{"formula": "RbLiSe", "sg": "P4/nmm, no. 129", "case": "lattice fixed to that of RbLiS", "xc": "GGA-PBEsol", "calculated band gap E_g [eV]": 2.80}
{"formula": "NaTl-type NaIn", "case": "biaxial ε_∥ = +1.2%, (001) plane", "xc": "GGA-PBEsol", "wavenumber of the lowest-lying optical phonon at the Brillouin zone centre (negative if imaginary) [cm^-1]": 96.28, "300 K electron mean free path [nm]": 12.07}
{"formula": "rutile ZnF2", "sg": "P42/mnm", "case": "temperature: 300", "xc": "PET-MAD", "MLIP-BTE lattice thermal conductivity κ_L in the best-conducting direction at 300 K [W m-1 K-1]": 8.59, "smallest principal value of the MLIP-based BTE lattice thermal conductivity tensor at 300 K [W m-1 K-1]": 6.46, "highest-to-lowest directional ratio of lattice thermal conductivity κ_l at 300 K obtained by solving the BTE with a machine learning potential (MLP)": 1.33, "isotopically pure mean κ_L at 300 K (MLIP, BTE) [W m-1 K-1]": 7.24, "average phonon linewidth-to-frequency ratio at 300 K from the Boltzmann transport equation with a machine-learned interatomic potential [%]": 3.5, "MFP below which phonons contribute 50% of κ_lat at 300 K (ML potential, BTE) [nm]": 10.2}
{"formula": "Ca2HgAs2", "sg": "Cmc21", "xc": "r²SCAN+rVV10", "calculated E_P at the smallest direct gap [eV]": 1.25}
{"formula": "Mn4AsCl5", "sg": "P2/m, no. 10", "xc": "r²SCAN+U+rVV10", "mass per unit volume [g/cm^3]": 3.60, "energy above the lowest-energy combination of other phases [meV per atom]": -17}
{"formula": "CsAu", "sg": "P213, no. 198", "xc": "HSE06", "calculated band gap E_g [eV]": 2.61, "expt.": "CsAu (Pm-3m): optical gap 2.6 eV (optical absorption)"}
{"formula": "CrAuO2", "sg": "R-3m, no. 166", "case": "10 GPa", "xc": "LDA (VWN)", "magnetic moment per atom [Bohr magnetons per atom]": 0.75}
{"formula": "PtPb", "sg": "P63/mmc, no. 194", "xc": "GGA-PBEsol", "intrinsic resistivity at 300 K [μΩ-cm]": 15.6}
{"formula": "Bi2RuFeO6", "sg": "R3, no. 146", "xc": "PET-OMat-S (machine-learned potential)", "VRH shear modulus G [GPa]": 33.01, "Hill Young's modulus E_H [GPa]": 89.54, "C11 [GPa]": 187.2, "C12 [GPa]": 127.2, "C13 [GPa]": 70.57, "C33 [GPa]": 104.4}
{"formula": "ordered In0.5Ga0.5S0.75Te0.25", "sg": "Cm, no. 8", "case": "2D slab, 2 layers thick", "xc": "PBE+D3(BJ)", "energy of cleavage [J/m^2]": 0.27}
{"formula": "NaSCN", "sg": "Pmn21, no. 31", "xc": "HSE06", "calculated minimum direct energy gap [eV]": 5.48}
{"formula": "PdF2", "sg": "I41/amd, no. 141", "xc": "r²SCAN", "mass per unit volume [g/cm^3]": 5.34, "E_coh [eV atom⁻¹]": 3.30, "expt.": "PdF2 (phase not stated): cohesive energy 3.46 eV per atom (heats of formation); PdF2 (tetragonal, P42/mnm): density 5.76 g/cm³ (298 K)"}